DFT results

| formula | symmetry | system | functional | result | experiment |
|---|---|---|---|---|---|
| TlIn<sub>2</sub>TaCl<sub>8</sub> | P-1 | - | r2SCAN+rVV10 | 6s orbital population per Tl atom (occupied states) 2.0; VBM-referenced center of mass of the occupied Tl 6s partial DOS -4.11 eV; 6p orbital population per Tl atom (occupied states) 0.7; 5s orbital population per In atom (occupied states) 1.9; VBM-referenced center of mass of the occupied In 5s partial DOS -2.13 eV; 5p orbital population per In atom (occupied states) 0.8 | - |
| Mg<sub>2</sub>FeO<sub>4</sub> | Cmmm | - | r2SCAN+U shifted to the HSE06 gap | static index of refraction (electronic only) 2.10; electronic part of the relative permittivity (ε<sub>el</sub>) 4.41; refractive index at 589 nm 2.21; long-wavelength Δn 0.287; optical birefringence at 589 nm 0.358; constringence 12 | - |
| (110)-oriented TiRuCoAl surface | F-43m | 10.4 Å slab | DFT-PBEsol | vacuum work function 4.57 eV | - |
| YRuGeSi | P2<sub>1</sub>/m | - | DFT-r2SCAN | wavelength of the reflectance dip 600 nm; reflectance at the local minimum of the reflection spectrum 40 % | - |
| Ba<sub>2</sub>PoI<sub>2</sub> | P-3m1 | - | r2SCAN+rVV10 | monolayer electron affinity 3.38 eV; vertical distance between the top and bottom atoms of a layer 7.76 Å; relaxation strain of the exfoliated layer -1.7 %; center-to-center distance between adjacent layers in the bulk 10.42 Å; nearest atom-pair distance across the interlayer gap 4.19 Å | - |
| NiC<sub>6</sub>N<sub>2</sub>H<sub>4</sub>Br<sub>2</sub> | Pmc2<sub>1</sub> | - | r2SCAN+rVV10 | vibrational Helmholtz energy A<sub>vib</sub> at 50 K 167 meV atom⁻¹; vibrational Helmholtz energy A<sub>vib</sub> at 100 K 165 meV atom⁻¹; vibrational Helmholtz energy A<sub>vib</sub> at 200 K 156 meV atom⁻¹; vibrational Helmholtz energy A<sub>vib</sub> at 298 K 142 meV atom⁻¹; vibrational Helmholtz energy A<sub>vib</sub> at 600 K 76 meV atom⁻¹; vibrational Helmholtz energy A<sub>vib</sub> at 1000 K -55 meV atom⁻¹ | - |
| V<sub>2</sub>Se<sub>3</sub> | P1 | - | DFT-r2SCAN | electron effective mass m* 3.20 m₀ | - |
| GdVOSe<sub>2</sub> | C2/m | - | DFT-r2SCAN | Fermi-level DOS projected onto Gd 5d orbitals (per eV per Gd atom) 0.008; Fermi-level DOS projected onto Gd 4f orbitals (per eV per Gd atom) 0.004; Fermi-level DOS projected onto V 3d orbitals (per eV per V atom) 0.17; Fermi-level DOS projected onto O 2p orbitals (per eV per O atom) 0.013; Fermi-level DOS projected onto Se 4p orbitals (per eV per Se atom) 0.015 | - |
| Cu2ZrTeSeS | C2/m | - | DFT-r2SCAN | 3d orbital population per Cu atom (occupied states) 9.7; VBM-referenced center of mass of the occupied Cu 3d partial DOS -2.97 eV; 4d orbital population per Zr atom (occupied states) 2.9; 5s orbital population per Te atom (occupied states) 1.8; VBM-referenced center of mass of the occupied Te 5s partial DOS -12.10 eV; 5p orbital population per Te atom (occupied states) 4.6 | - |
| BaLa2Te3 | P-3m1 | - | r2SCAN+rVV10 | ε<sub>2</sub> at 3 eV excluding the intraband (Drude) term 1.8; ε<sub>2</sub> at 5 eV excluding the intraband (Drude) term 8.7 | - |
| NbNF<sub>2</sub> | Pbca | - | r2SCAN+rVV10 | volume per atom 12.1 A^3/atom | - |
| V5Mo | Cmmm | - | DFT-r2SCAN | 3d orbital population per V atom (occupied states) 4.0; DOS-weighted average of E − E<sub>F</sub> over occupied V 3d states -1.46 eV; 4d orbital population per Mo atom (occupied states) 5.5; DOS-weighted average of E − E<sub>F</sub> over occupied Mo 4d states -2.22 eV | - |
| sodium pentasulfide | Pnma | - | DFT-r2SCAN | rigidity modulus 10.7 GPa; E 27.2 GPa; Poisson ratio 0.27; theoretical density 2.11 g/cm^3; bulk modulus (K) 19.7 GPa; universal anisotropy index A^U 0.26 | density 2.08 g/cm³ |
| hafnia | Pbca | - | DFT-HSE06 | theoretical minimum direct band gap 5.66 eV; theoretical fundamental gap including spin–orbit effects 5.66 eV; theoretical smallest same-k valence-to-conduction gap with SOC 5.66 eV | HfO2 (monoclinic, P21/c): smallest direct gap 5.61 eV (powder, 300 K, diffuse reflectance); HfO2 (phase not stated): band gap 6.0 eV (gate oxide) |
| ZnTl<sub>3</sub>AsSe<sub>4</sub> | P1 | - | DFT-r2SCAN | volume per atom 29.2 A^3/atom | - |
| ScMnRhPd | F-43m | - | DFT-r2SCAN | ratio of absorption cross-section to particle volume for a small sphere suspended in water at wavelengths of 400 to 700 nm 19 μm²/μm³; ratio of absorption cross-section to particle volume for a small sphere suspended in water at wavelengths of 700 to 1350 nm 6.2 μm²/μm³ | - |
| TaW | P21/m | - | PBEsol + SOC | temperature coefficient of resistance (TCR) at 300 K 0.36 % per K; specific electrical resistance at 77 K 1.1 μΩ-cm; 300 K resistivity of a 8 nm line along the most conductive of the three axes 15 μΩ-cm; current-weighted electron mean free path at 300 K 10 nm; Drude relaxation time at 300 K 12 fs; κ<sub>el</sub> at 300 K from the Wiedemann–Franz relation 97 W m-1 K-1 | - |
| Ag<sub>2</sub>CdZn<sub>3</sub>Ga<sub>2</sub>S<sub>8</sub> | P1 | point defect F<sub>S</sub>, on the 1a site, fractional coordinates 0.85, 0.82, 0.74 | r2SCAN with HSE06 band edges | (+1/-1) defect level above the top of the valence band 2.05 eV; (+1/-1) defect level below the bottom of the conduction band 0.61 eV | - |
| (100)-oriented yttrium hydroxysulfate surface | P2<sub>1</sub>/c | OH-terminated, with O and O beneath | DFT-r2SCAN | perpendicular relaxation of the outermost hydrogen atoms away from the slab's central plane 0.09 Å; perpendicular relaxation of the outermost oxygen atoms away from the slab's central plane 0.08 Å | - |
| Zr<sub>3</sub>TiBi<sub>2</sub> | Immm | - | DFT-r2SCAN | magnetization M 0.00 μ_B/atom | - |
| LaYO<sub>2</sub>H<sub>2</sub> | P-4m2 | 1/1 superlattice | DFT-PBEsol | hole eff. mass (directional harmonic avg.) 1.523 m₀; G<sub>VRH</sub> 66.07 GPa; Hill-averaged Young's modulus 167.8 GPa; isotropic Poisson ratio (VRH) 0.270; aggregate compressional wave velocity V<sub>P</sub> 6.207 km/s; polycrystalline shear wave velocity 3.486 km/s | - |
| Sn<sub>2</sub>AsSe | R-3m | same cell size and shape as Sn<sub>2</sub>AsTe | DFT-HSE06 | frequency of the lowest Γ-point optical mode (negative values denote imaginary frequencies) -85.26 cm-1 | - |
| Zn2TeS | P-4m2 | - | r2SCAN + SOC | ratio of electrical conductivity to relaxation time at 600 K without doping 1.9e-05 ×10¹⁸ per Ω m s; ratio of electrical conductivity to relaxation time at 900 K without doping 0.0019 ×10¹⁸ per Ω m s | - |
| MgHfPd<sub>2</sub>Ga<sub>2</sub> | P-3m1 | - | DFT-r2SCAN | EFG V<sub>zz</sub> (Mg) -1.15 ×10²¹ V/m²; asymmetry parameter of the electric field gradient at Mg 0.00; magnitude of the Mg quadrupole coupling constant 5.51 MHz; Mg NQR frequency ν<sub>NQR</sub> (highest line) 1.65 MHz; EFG V<sub>zz</sub> (Hf) -5.88 ×10²¹ V/m²; asymmetry parameter of the electric field gradient at Hf 0.00 | - |